First-principles data

Compound & Symmetry & Theory & Remark & Calculated band gap [eV] & lab value \\
\hline
Zr-Pt compound Zr$_5$Pt & No. 8 & r2SCAN & - & 0.00 & - \\
Al-Au-Zn compound Al$_3$Au$_4$Zn & No. 123 & HSE06 & - & 0.00 & - \\
TiMn3Co4 & Im-3m & r2SCAN & - & 0.00 & - \\
Sc-Ru-Ni compound Sc$_2$Ru$_3$Ni & No. 166 & LDA & - & 0.00 & - \\
tetragonal BaWO$_4$ & - & DD-r2SCANH & - & 7.91 & - \\
Zr-Ru-Sn compound Zr$_3$Ru$_4$Sn & No. 166 & HSE06 & - & 0.49 & - \\
gallium aluminum nitride GaAl$_3$N$_4$ & No. 8 & GW (G0W0 from r2SCAN) & - & 5.50 & Al0.75Ga0.25N (alloy, wurtzite, P63mc): band gap = 5.25 eV (film, 300 K, deep-UV photoluminescence) \\
tantalum zirconium nitride Ta$_3$ZrN$_4$ & No. 187 & PBEsol & - & 0.00 & - \\
Rh-Co compound Rh$_4$Co & No. 166 & r2SCAN & - & 0.00 & - \\
tantalum tungsten vanadium selenide Ta$_2$WVSe$_8$ & No. 156 & HSE06 & - & 0.00 & - \\
Bi2O2S & Pnnm & GW (G0W0 from r2SCAN) & - & 1.67 & - \\
S1 Te4 Zn5 & No. 82 & HSE06 & - & 2.23 & - \\
Ti5CuZn2 & I4/mmm & r2SCAN & - & 0.00 & - \\
Sb2 Se5 Te1 & No. 63 & HSE06 & - & 0.00 & - \\
rubidium gadolinium erbium sulfide Rb$_2$GdErS$_4$ & No. 164 & HSE06 & 4f levels left out & 3.25 & - \\
Mg2Ga2O5 & C2/m & HSE06 & - & 4.02 & - \\